{"compound": "cubic intermetallic MgPtCuIn", "space_group": "F-43m, No. 216", "system": "(110) surface, 11.2 Å film", "method": "HSEsol", "density of states within about 0.2 eV of the Fermi level [states/eV per atom]": 0.292}
{"compound": "orthorhombic InS", "system": "Pd-for-S substitution, 1 in 16", "method": "PBEsol+DMFT", "largest lasting moment of a d shell in the paramagnet [μB]": 0.000, "largest instantaneous moment of a d shell [μB]": 0.583}
{"compound": "tetragonal intermetallic Sr₂AuAl₇", "space_group": "P4mm, No. 99", "system": "neutral Au self-interstitial, 40-atom cell", "method": "HSE12s", "density of states within about 0.4 eV of the Fermi level [states/eV per atom]": 0.268}
{"compound": "orthorhombic intermetallic HfVZnGa", "space_group": "F222, No. 22", "method": "HISS", "calculated band gap [eV]": 0.0}
{"compound": "hexagonal Nb₅Se₈ (niobium selenide)", "space_group": "P6₃/mmc, No. 194", "method": "DFT-r2SCAN", "electrons per atom (filled shells, Nb 4d)": 4.2, "band centre from the Fermi level (filled shells, Nb 4d) [eV]": -2.68, "electrons per atom (filled shells, Se 4p)": 4.3, "band centre from the Fermi level (filled shells, Se 4p) [eV]": -3.62}
{"compound": "tetragonal MgAu₅Sb (magnesium gold antimonide)", "space_group": "P4/mmm, No. 123", "method": "DFT-r2SCAN", "absorption of a small sphere in water (400 to 700 nm) [μm²/μm³]": 20, "absorption of a small sphere in water (700 to 1350 nm) [μm²/μm³]": 2.1}
{"compound": "Ga2SeTe2", "space_group": "Cc", "system": "(010) surface, 14.0 Å film", "method": "DFT-HSE06", "calculated smallest direct gap [eV]": 1.511, "experiment": "bulk Ga2SeTe2 (defect zincblende, vacancies without long-range order, F-43m): band gap 1.27 eV (optical transmission and reflectance)"}
{"compound": "szomolnokite (FeSO₄·H₂O)", "method": "B3LYP, Reuss's bound, as under hydrostatic pressure", "bulk modulus [GPa]": 42, "experiment": "bulk modulus 45.2 GPa (high-pressure XRD)"}
{"compound": "cubic intermetallic PtAg", "space_group": "Fd-3m, No. 227", "method": "EAM (force field)", "volume [Å³ per atom]": 15}
{"compound": "Y2O3", "space_group": "R-3c", "method": "PET-OMAD-S (machine-learned potential)", "shear modulus (Hill average) [GPa]": 83.66, "Young's modulus (Hill average) [GPa]": 210.4, "elastic constant C11 [GPa]": 273.8, "elastic constant C12 [GPa]": 142.1, "elastic constant C13 [GPa]": 60.78, "elastic constant C33 [GPa]": 245.0, "experiment": "Y2O3 (Ia-3): shear modulus 65.9 GPa (ceramic, dynamic elastic sphere resonance), Young's modulus 176.2 GPa (polycrystal, 99.99% dense, ultrasonic pulse-echo)"}
{"compound": "Pt3Zn", "space_group": "I4/mmm", "method": "DFT-r2SCAN", "volume [Å³ per atom]": 15, "experiment": "Pt3Zn (Pm-3m): volume 14.75 Å³/atom (diffraction)"}
{"compound": "fresnoite-type Rb₂V₃O₈", "system": "at 300 K", "method": "r²SCAN+U", "median speed (heat carriers along the worst direction) [km/s]": 1.7, "median lifetime (heat carriers along the worst direction) [ps]": 2.9}
{"compound": "Y2Hf2O7", "space_group": "C2/m", "method": "DFT-HSE06", "energy of formation [eV per atom]": -3.7}
{"compound": "KMnCl4", "space_group": "C2/c", "method": "r²SCAN+U+rVV10", "nearest neighbours (Mn–Cl) [Å]": 2.28, "nearest neighbours (K–Cl) [Å]": 3.07}
{"compound": "tetragonal intermetallic Y₂Au₃GaAl₄", "space_group": "P-4m2, No. 115", "method": "DFT-r2SCAN", "volume [Å³ per atom]": 19}
{"compound": "triclinic La₈Si₅ON₁₄", "space_group": "P-1, No. 2", "method": "DFT-r2SCAN", "electron density of states mass [m_e]": 7.3, "effective density of conduction states at 300 K [per cm³]": 5e+20, "distance to the next conduction band [eV]": 0.06, "hole mass [m_e]": 1.5, "hole density of states mass [m_e]": 2.4, "effective density of valence states at 300 K [per cm³]": 9.3e+19}
{"compound": "tetragonal LaPO₄", "space_group": "I4₁/amd, No. 141", "method": "DFT-r2SCAN", "hole mass (in the ab plane) [m_e]": 2.9, "hole mass (along c) [m_e]": 7.6}
{"compound": "monoclinic MnOF", "space_group": "C2/m, No. 12", "system": "at 300 K", "method": "r²SCAN+U", "cubic forces at classical thermal displacements percent of harmonic": 15, "four phonon percent of heat carrying phonons scattering": 12, "tunnelling percent of conductivity": 2}
{"compound": "monoclinic intermetallic Ca₂Mg₃Ga₂", "space_group": "C2/m, No. 12", "method": "DFT-r2SCAN", "energy of formation [eV per atom]": -0.3}
{"compound": "orthorhombic intermetallic YMnAl", "space_group": "Imma, No. 74", "method": "r²SCAN + SOC", "magnetic anisotropy energy [meV per magnetic atom]": 0.078}
{"compound": "cubic GdNi₂O₄ (gadolinium nickel oxide)", "space_group": "Fd-3m, No. 227", "method": "DFT-HSE06", "sizes of the largest moments within atomic spheres (Gd) [μB]": 6.82, "sizes of the largest moments within atomic spheres (Ni) [μB]": 1.50}
{"compound": "hexagonal Al₅C₃N", "space_group": "P6₃mc, No. 186", "system": "B-for-C substitution, site 2a at 0 0 0.35, in the growth that favours it most", "method": "r²SCAN with HSE06 band edges", "formation energy with Fermi level at valence band top (charge -1) [eV]": 0.86}
{"compound": "cubic Ba₄Bi₃InO₁₂ (barium bismuth indium oxide)", "space_group": "Im-3m, No. 229", "method": "DFT-r2SCAN", "mean Bader charge (Ba) [e]": 1.61, "mean Bader charge (Bi) [e]": 2.36, "mean Bader charge (In) [e]": 1.96, "mean Bader charge (O) [e]": -1.29}
{"compound": "orthorhombic Ni₂AlZr₂N₅ (nickel aluminum zirconium nitride)", "space_group": "Amm2, No. 38", "method": "DFT-r2SCAN", "volume [Å³ per atom]": 11}
{"compound": "Ti4TaBi2", "space_group": "I4/mcm", "method": "DFT-r2SCAN", "mean Bader basin volume (Ti) [Å³]": 13.5, "mean Bader basin volume (Ta) [Å³]": 24.8, "mean Bader basin volume (Bi) [Å³]": 35.4}
{"compound": "Na2Cu(SO4)2·2H2O", "space_group": "P21/c", "system": "(100) surface, ending in half a plane of CuO2 over H, from the bulk band edges", "method": "DFT-r2SCAN", "surface electron affinity [eV]": 5.1}
{"compound": "trigonal TlPtIO₆", "space_group": "P312, No. 149", "method": "DFT-r2SCAN", "electrons per atom (filled shells, I 5p)": 1.6, "band centre from the valence band top (filled shells, I 5p) [eV]": -6.81, "electrons per atom (filled shells, O 2p)": 4.8, "band centre from the valence band top (filled shells, O 2p) [eV]": -3.37}
{"compound": "triclinic Bi₂V₃(PO₄)₆", "space_group": "P1, No. 1", "method": "r²SCAN+U shifted to the HSE06 gap", "calculated onset above band gap [eV]": 0.01, "onset of direct absorption at 10 per μm [eV]": 3.40, "direct absorption at 589 nm [per μm]": 6.7, "efficiency of an ideal solar cell 0.5 μm thick by direct absorption [%]": 18.3}
{"compound": "orthorhombic Ag₃PS₄", "space_group": "Pmn2₁, No. 31", "method": "DFT-r2SCAN", "static permittivity": 9}
{"compound": "MnP-type CoP", "method": "r²SCANh", "energy of formation [eV per atom]": -0.4, "experiment": "formation enthalpy -125.6 kJ/mol, or -0.6509 eV/atom (298 K, relative to white phosphorus)"}
{"compound": "Fm-3m ZrO2(111) on Imma Zn2SnO4(101) [spinel (111)]", "method": "r²SCAN+rVV10", "work of separation [J/m²]": 0.880, "shortest distance across [Å]": 1.86, "interface dipole [eV]": -0.711}
{"compound": "ScCu4ZnGa2", "space_group": "R-3m", "method": "DFT-r2SCAN", "states at the Fermi level per eV per atom of its element (Sc 3d)": 1.10, "states at the Fermi level per eV per atom of its element (Cu 3d)": 0.12, "states at the Fermi level per eV per atom of its element (Zn 3d)": 0.012, "states at the Fermi level per eV per atom of its element (Ga 4s)": 0.033, "states at the Fermi level per eV per atom of its element (Ga 4p)": 0.54}